DFT results

## orthorhombic Sc₃Pt₄Si₄ [Immm]
r2SCAN meta-GGA results
C_abs/V of a small sphere in water (400–700 nm): 12 μm²/μm³
C_abs/V of a small sphere in water (700–1350 nm): 4.0 μm²/μm³

## tetragonal Ba₂HfO₄ [I4/mmm]
r2SCAN meta-GGA results
electron–LO-phonon coupling constant αe: 2.41
Eb (electron polaron): 147 meV
polaron-renormalized electron effective mass: 0.89 m0
hole Fröhlich coupling constant: 4.37
Eb (hole polaron): 274 meV
m_pol (holes): 5.8 m0

## tetragonal YbMo₂Al₄ [I4/mmm]
r2SCAN meta-GGA results
density of states at the Fermi level: 0.99 per eV per atom

## 2H-WS2 [P63/mmc], Nb on W's site next to a vacancy of S
HSE06 hybrid DFT results
association energy (energy cost of separating the pair) for Fermi energy at the valence band edge: 0.09 eV
association energy (energy cost of separating the pair) for Fermi energy at mid-gap: 0.09 eV
association energy (energy cost of separating the pair) for Fermi energy at the conduction band edge: -0.33 eV
association energy (energy cost of separating the pair) for neutral defects: 0.09 eV

## tetragonal ordered Ag₂Te₀.₅Se₀.₅ [P4mm]
optB88-vdW results
E_f: 0.05 eV atom⁻¹

## orthorhombic CaYPtSi₃ [Imm2]
r2SCAN meta-GGA results
shear modulus of elasticity: 44.8 GPa
modulus of elasticity: 117 GPa
ν: 0.30
ρ_calc: 5.74 g/cc
B: 94.8 GPa
universal anisotropy: 0.99

## rhombohedral Pd₃S₂ [R32]
HSE06, intrinsic part, bands filled at 300 K results
HSE06 SHC: 161 ħ/e S/cm
unconventional spin Hall conductivity (HSE06, spin polarisation along the spin flow): 158 ħ/e S/cm

## hexagonal Hf₂SiO [P6₃/mmc]
DFT (PBEsol) results
lowest optical phonon frequency at Γ (imaginary shown as negative): 60.59 cm-1

## rhombohedral CdS [R3m], (01-12) slab, top layer a half layer of S, then Cd and Cd, from the bulk band edges
r2SCAN+rVV10 results
surface ionization potential: 6.60 eV
experiment: CdS (P63mc): surface ionisation energy = 7.21 eV

## tetragonal LaFeC₂ [P4₁]
r2SCAN + SOC results
orbital moment μL of Fe for spins parallel to the c axis: 0.042 μ_B
Fe orbital moment for magnetization along the a axis: 0.035 μ_B

## orthorhombic LaYPdGa [Amm2]
r2SCAN meta-GGA results
remark: metallic, and in good metals electrons carry most of the heat
electronic part of the thermal conductivity at room temperature derived from the electrical resistivity via the W–F law: 9.2 W m-1 K-1
ratio of bulk modulus to shear modulus: 2.79
P-wave velocity VP: 3.90 km s⁻¹
transverse elastic wave velocity vt: 1.92 km s⁻¹
average sound velocity: 2.16 km s⁻¹
Debye temperature θD: 219 K
minimum lattice thermal conductivity κ_min: 0.50 W m-1 K-1

## SnSb4Te7 [P-3m1]
r2SCAN+rVV10 results
E_f: -0.16 eV atom⁻¹
experiment: formation enthalpy = -202.4 kJ/mol (powder, 298 K, EMF of concentration cells)

## double perovskite Sr₂MnTeO₆ [P2₁/c]
r2SCAN+U results
highest magnetic moment on any atom: 4.19 μ_B
volume magnetization μ0M: 0.00 T
energy change from FM to the most stable non-FM ordering: -28 meV per magnetic atom

## tetragonal Sc₄Ag [I4/mmm]
r2SCAN meta-GGA results
volume: 23.2 Å^3/atom

## YZrCo2 [P4/mmm]
r2SCAN meta-GGA results
NN Zr–Co separation: 2.73 Å
NN Y–Co separation: 2.99 Å

## trigonal Sc₂C(01-11)/rhombohedral KLaTe₂(01-12)
r2SCAN+rVV10 with HSE06 band edges results
remark: this method failed a lab check: a barrier's change between two metals on one substrate
Schottky barrier Φn: 0.24 eV
Schottky barrier Φp: 1.72 eV

## orthorhombic Ti₅Ir₆Zn [Immm]
r2SCAN meta-GGA results
partial DOS of Ti 3d states at EF per eV and Ti atom: 1.11
partial DOS of Ir 5d states at EF per eV and Ir atom: 0.33
partial DOS of Zn 3d states at EF per eV and Zn atom: 0.010

## Y8CSe3S3 [R-3m]
r2SCAN meta-GGA results
highest NQR transition frequency for S: 0.431 MHz

## cubic Ba₂BiFeO₆ [Fm-3m]
r2SCAN+U results
ratio of bulk modulus to shear modulus: 1.68
P-wave velocity VP: 5.82 km s⁻¹
transverse elastic wave velocity vt: 3.35 km s⁻¹
average sound velocity: 3.72 km s⁻¹
Debye temperature θD: 458 K
minimum lattice thermal conductivity κ_min: 1.2 W m-1 K-1

## tetragonal ordered BeTe₀.₅Se₀.₅ [P-4m2]
r2SCAN meta-GGA results
electron–LO-phonon coupling constant αe: 0.301
Eb (electron polaron): 19 meV
polaron-renormalized electron effective mass: 0.36 m0
hole Fröhlich coupling constant: 0.347
Eb (hole polaron): 22 meV
m_pol (holes): 0.42 m0

## monoclinic SbP₂ [C2/m]
r2SCAN+rVV10 results
partial DOS of Sb 5s states at EF per eV and Sb atom: 0.015
partial DOS of Sb 5p states at EF per eV and Sb atom: 0.064
partial DOS of P 3p states at EF per eV and P atom: 0.092

## 3C-SiC [F-43m], Sn-on-C substitution
r2SCAN with HSE06 band edges results
ε(3+/2+) − Ev: 0.32 eV
Ec − ε(3+/2+): 1.91 eV
ε(2+/+) − Ev: 0.68 eV
Ec − ε(2+/+): 1.55 eV
ε(+/0) − Ev: 1.12 eV
Ec − ε(+/0): 1.11 eV

## orthorhombic Y₃ScO₆ [Cmc2₁], O-site vacancy, 8b (0.16, 0.01, 0.27)
r2SCAN with HSE06 band edges results
photoluminescence linewidth at room temperature for recombination of a valence-band hole with the defect in charge state +1: 0.68 eV

## monoclinic La₄SbAsTe₂ [P2/m]
r2SCAN+rVV10 results
mean atoms-in-molecules (AIM) basin volume for La: 24.3 Å³
mean atoms-in-molecules (AIM) basin volume for Sb: 42.8 Å³
mean atoms-in-molecules (AIM) basin volume for As: 37.0 Å³
mean atoms-in-molecules (AIM) basin volume for Te: 43.4 Å³

## orthorhombic Co₃Pd₂Ga₈ [Cmmm]
r2SCAN meta-GGA results
NN Co–Ga separation: 2.41 Å
NN Pd–Ga separation: 2.50 Å

## cubic YPdZnIn [F-43m]
r2SCAN meta-GGA results
remark: metallic, and in good metals electrons carry most of the heat
ratio of bulk modulus to shear modulus: 3.09
P-wave velocity VP: 4.10 km s⁻¹
transverse elastic wave velocity vt: 1.95 km s⁻¹
average sound velocity: 2.19 km s⁻¹
Debye temperature θD: 243 K
minimum lattice thermal conductivity κ_min: 0.62 W m-1 K-1

## Sc2AuSi3 [P-6m2]
PET-MAD-S 1.6 (machine-learned potential) results
remark: doubtful: it relaxed to a cell whose proportions differ from the given one's by over 8%
arithmetic mean of the Voigt and Reuss shear moduli: 32.31 GPa
Hill-averaged Young's modulus: 86.26 GPa
Hill-averaged Poisson ratio: 0.335
polycrystalline longitudinal elastic wave velocity vl: 4.728 km s⁻¹
polycrystalline shear wave velocity: 2.356 km s⁻¹
ΘD (elastic): 302.3 K

## trigonal CaZnOS [P3m1]
HSE06 hybrid DFT results
unit cell dimension a: 3.724 Å
unit-cell parameter c: 5.804 Å
ρ_calc: 3.657 g/cc
mean distance to the closest neighbouring atom: 2.116 Å
average distance d_avg from Ca to the 3 nearest atoms: 2.288 Å
experiment: CaZnOS (hexagonal, P63mc): density = 3.66 g/cm³ (calculated from lattice parameters)

## WCr8 [I4/mmm]
r2SCAN meta-GGA results
shear modulus of elasticity: 122 GPa
modulus of elasticity: 276 GPa
ν: 0.13
ρ_calc: 8.39 g/cc
B: 124 GPa
universal anisotropy: 0.18

## cubic Zn₃BeTe₄ [P-43m], Cr-on-Zn substitution, at the defect's most favorable μ limit
r2SCAN+rVV10 with HSE06 band edges results
formation energy (charge +2, Fermi level at VBM): 1.18 eV
formation energy (charge +1, Fermi level at VBM): 0.77 eV
formation energy (charge 0, Fermi level at VBM): 0.96 eV
formation energy (charge -1, Fermi level at VBM): 2.31 eV

## monoclinic ordered SnS₀.₂Se₀.₈ [C2/m], constrained to the Pb₅SSe₄ lattice
r2SCAN meta-GGA results
mean distance to the closest neighbouring atom: 3.032 Å
average of the 6 shortest interatomic distances from the Sn site: 3.069 Å

## tetragonal ordered CaHf₀.₁₂₅Ti₀.₈₇₅O₃ [I4/m]
HSE06 hybrid DFT results
net spin moment: 0.00 μB per atom